compound	symmetry	case	method	mean atomic volume [Å³/atom]	experimental value
Hf3Ru5B2	P4/mbm	no spin	DFT-r2SCAN	13.9	-
PbNiLi2	F-43m, No. 216	-	DFT-r2SCAN	15.3	-
zinc-blende AlAs	F-43m	-2.25% biaxial strain in the (001) plane	PBE+D3(BJ)	22.2	unstrained AlAs (F-43m): volume = 22.67 Å³/atom (diffraction)
SnSi5	I-4m2, No. 119	-	PET-OMAD-S (machine-learned potential)	22.1	-